Computed values

As measured, unstrained Ba2CoWO6 (Fm-3m) has an optical gap of 2.6 eV (single crystal, surface photovoltage at room temperature). When double perovskite Ba2CoWO6 ((001) biaxial strain, ε_∥ = +1.5%, ε_⊥ = 0) is calculated with DFT-PBE, the theoretical electronic band gap is 0.0 eV.
We ran r2SCAN+rVV10 on YBr4O2(ClO2) (P-1) and found that its cell volume per atom is 21 Å^3/atom.
When Ag3Pd3O8 (R-3m) is calculated with DFT-r2SCAN, the maximum atomic magnetic moment μ_max is 0.12 μB, the magnetic polarization J is 0.07 T, the absolute DOS spin polarization at E_F is 100 % and the FM stabilisation energy against the most favourable competing order is 24 meV per magnetic atom.
Measurements on ThSe2 (Pnma) find a density of 8.5 g/cm³. We ran r2SCAN+rVV10 on thorium diselenide (Pnma) and found that its calculated density is 8.48 g/cm^3, its energy relative to competing phases is -91 meV per atom and its cohesive energy is 5.96 eV/atom.
We ran HSE06 with spin-orbit coupling on Pt2SeS3 (R-3m) and found that its ΔE_g (smallest vertical gap minus band gap, HSE06 with SOC) is 0.26 eV and its HSE06 band gap reduction due to spin-orbit coupling is -0.03 eV.
We ran DFT-r2SCAN on Y2Zr2TcH6 (I4/mmm) and found that its theoretical electronic band gap is 0.0 eV.
Experimentally, Ca2AuN (Cmcm) has a volume of 19.89 Å³/atom (diffraction). When Ca2AuN (Cmcm) is calculated with DFT-r2SCAN, the cell volume per atom is 20 Å^3/atom.
When Zr(TeO3)2 (P21/c) is calculated with DFT-PBE, the calculated density is 4.21 g/cm^3, the energy relative to competing phases is 12 meV per atom and the cohesive energy is 5.11 eV/atom.